[rev-vdW-DF2] trigonal Zr2C (dizirconium carbide) [P-3m1]: magnetic moment = 0.00 μB/atom
[r2SCAN+rVV10] orthorhombic TlVO3 (thallium metavanadate) [Pbcm]: D_calc = 6.25 g/cm^3, formation energy with respect to competing phases = 5 meV/atom, energy of cohesion = 5.28 eV/atom; vs observed: density 6.09 g/cm³ (290 K)
[r2SCAN+U] tetragonal Na2LiCoF6 [I4/m]: formation energy from the elements = -2.72 eV/atom
[PBEsol] rhombohedral ScGaN2 [R3m]: effective mass of electrons = 0.22 m_e
[PBEsol] tetragonal GaYN2 [P-4m2]: lowest optical phonon frequency at Γ (imaginary shown as negative) = 161.3 cm^-1, mean electronic dielectric constant ε∞ = 7.182, isotropic average of the lattice thermal conductivity tensor at 300 K = 21.23 W/m·K, κL perpendicular to c at 300 K = 25.93 W/m·K, κL along the c axis at 300 K = 11.85 W/m·K, average κL at 300 K (isotopically pure) = 21.44 W/m·K
[r2SCAN+rVV10] EuTe [P63/mmc]: cell volume per atom = 43.0 Å3/atom; vs observed: EuTe (Fm-3m): volume 35.68 Å³/atom (diffraction)
[phonons alone in r2SCAN, at 300 K] hexagonal ThPdAl [P-62m]: electron λ_mfp (300 K, r2SCAN) = 5.9 nm
[r2SCAN] tetragonal Mn2Ge [P4/nmm]: maximum local magnetic moment = 3.78 μ_B, saturation magnetization = 0.00 T, modulus of the electron spin polarization P(EF) = 0.0 %, energy gain of the FM state over the most stable alternative spin configuration = -29 meV per magnetic atom